| Formula | Space group | System | experimental value | Method | Result |
|---|---|---|---|---|---|
| MgZnO2 | P-4m2, No. 115 | (100)-plane biaxial strain: -1% | - | PBEsol | hole effective mass (harmonic mean over directions) 0.824 m0; modulus of rigidity (Hill average) 40.81 GPa; E_VRH 111.5 GPa; energy difference ΔE with respect to the unstrained lattice 1.939 meV atom⁻¹; mean in-plane stress σ∥ (positive = tensile) -2.171 GPa |
| MnPdF4 | I41md | transition: Néel | - | PBE force theorem | θCW (magnetic force theorem) -321 K |
| Na2Ca(O2)2 | C2/m | - | - | r2SCAN+rVV10 | volume per atom 12 Å³ per atom |
| potassium azide | R-3m, No. 166 | - | KN3 (I4/mcm): volume 16.62 Å³/atom (diffraction) | r²SCAN | volume per atom 20 Å³ per atom |
| Ba2NiO3 | Cmcm | - | - | PBE+U | density ρ 5.76 g/cc |
| calcite LuBO3 | R-3c | - | - | PBEsol | theoretical direct gap Eg^dir 5.40 eV |
| In2GaAlO6 | R3 | - | - | PBEsol | static εr 14 |
| YPd2Si2 | I4/mmm, No. 139 | - | - | r²SCAN | density ρ 7.01 g/cc; cohesive energy 5.31 eV per atom; Fermi-level density of states 0.42 per eV per atom |
| GdNiAs | F-43m | - | - | r²SCAN | total magnetic moment per atom 0.0 μB/atom |
| EuZnBiSb | I4/mmm, No. 139 | - | - | r²SCAN | bulk modulus B0 42 GPa |
| hexagonal gallium monotelluride | P63/mmc, No. 194 | nanosheet, 2L | - | PBE+D3(BJ) | cleavage energy Ecl 0.3 J/m² |
| TiPtSi | Pnma | - | - | r²SCAN | density ρ 10.17 g/cc; energy above the lowest-energy combination of other phases -128 meV atom⁻¹; cohesive energy 6.08 eV per atom; Fermi-level density of states 0.14 per eV per atom |